Compound, Symmetry, System, Functional, Compression modulus [GPa], measured
Ba4Sb2O, I4mm, -, r2SCAN+rVV10, 37, -
Gd3Ni6In2, No. 229, -, r2SCAN, 94, -
Ru4Al3P, No. 47, -, r2SCAN, 231, -
HgP2, P21/c, -, r2SCAN, 61, -
Ca2MgPd2, No. 71, -, r2SCAN, 59, -
InVO(PO4), No. 2, -, r2SCAN+U, 114, -
Zn3SnSeTe3, P4/mmm, -, PBEsol, 57, -
CaRu2SiC, Cmcm, -, r2SCAN, 168, -
Ca2Li4Zn3Ga, P-4m2, -, MACE-MPA-0 (machine-learned potential), 28, -
Rh5AuGa4, No. 166, -, r2SCAN, 202, -
TaZr4W5, No. 123, with the lattice vectors of TaNb4W5, PET-MAD-S 1.6 (machine-learned potential), 173, -
LaY2GaC, No. 123, -, r2SCAN, 71, -
Ta4AlC2P, No. 187, -, r2SCAN, 216, -
scheelite-type YAsO4, -, -, r2SCAN, 159, "bulk modulus 149 GPa (powder, 295 K, synchrotron XRD in a diamond-anvil cell)"
SrCa4Cu2N4, No. 130, -, r2SCAN, 72, -
Y2TaVO8, No. 119, -, PBEsol, 139, -